Computed values

HISS+SOC gives the (010) surface of BiIn3S6 [P21/m] (7.7 Å film) (remark: doubtful: it includes the strain energy of another functional's geometry) a surface formation energy of 0.35 J m-2. r2SCAN+rVV10 predicts that monoclinic Nb2PtSe2S4 [C2/m, No. 12] has a one-dimensional rms displacement of Pt atoms at 0 K of 0.034 Å, a one-dimensional rms displacement of Nb atoms at 0 K of 0.035 Å, a one-dimensional rms displacement of Se atoms at 0 K of 0.040 Å and a one-dimensional rms displacement of S atoms at 0 K of 0.048 Å. As measured, LaIrGe3 (I4mm) has a band gap of 0 eV (a metal, no gap). r2SCAN+rVV10 predicts that tetragonal LaIrGe3 [I4mm, No. 107] has a theoretical band gap of 0.00 eV. GFN1-xTB (tight binding) predicts that GaAl5SbAs5 [P3m1] (-4.5% biaxial strain in the (0001) plane) has a lowest zone-centre optic mode frequency (negative when imaginary) of -41.40 1/cm. r2SCAN+rVV10 predicts that CsUOBr4 [C2/m] has a mean Bader charge on cesium atoms of 0.84 e, a mean Bader charge on uranium atoms of 2.54 e, a mean Bader charge on oxygen atoms of -1.09 e and a mean Bader charge on bromine atoms of -0.57 e. r2SCAN+rVV10 predicts that zero-dimensional perovskite Cs4SnBr6 has a VB1–VB2 splitting of 0.00 eV. r2SCAN meta-GGA predicts that orthorhombic Ni8SiP2 [Immm, No. 71] has a bulk modulus of 215 GPa. r2SCAN+rVV10 gives a Ta2Ni(110) (I4/mcm)/MoS2(0001) (R3m) stack (remark: this method failed a lab check: work of separation) a work of interfacial separation of 1.92 J m-2.